DFT results

According to DFT (r2SCAN), Sn<sub>3</sub>Cu<sub>3</sub>Hf<sub>3</sub>Sb (space group R3c, rhombohedral) has a K<sub>0</sub> of 116 GPa. According to PET-OMAD-S (machine-learned potential), B20 TcSi has a K<sub>0</sub> of 229 GPa. In experiments on NbN (hexagonal epsilon, P63/mmc), the bulk modulus is 373 GPa (ceramic, 300 K, ultrasonic measurements). At the DFT (PBEsol) level, NbN (space group P6<sub>3</sub>mc, hexagonal) shows a K<sub>0</sub> of 243 GPa. When Fe5Si3 (P63/mcm) is measured, the bulk modulus is 172 GPa (Synchrotron XRD to 96 GPa). At the DFT (r2SCAN) level, Fe5Si3 (space group P63/mcm) shows a K<sub>0</sub> of 189 GPa. According to r2SCAN+rVV10, HgAg<sub>2</sub>P<sub>2</sub> (space group Cmcm, orthorhombic) has a K<sub>0</sub> of 67 GPa. As measured, CdS (P63mc) has a bulk modulus of 60.7 GPa. At the DFT (PBEsol) level, wurtzite CdS (space group P6<sub>3</sub>mc, hexagonal) shows a K<sub>0</sub> of 62 GPa. According to PET-OMAD-S (machine-learned potential), NaAlSi (space group P4/nmm) (at 2 GPa) has a K<sub>0</sub> of 48 GPa. At the EAM (force field) level, TiCuAl (space group I4mm) (remark: doubtful: it relaxed to a cell whose proportions differ from the given one's by over 8%) shows a K<sub>0</sub> of 80 GPa.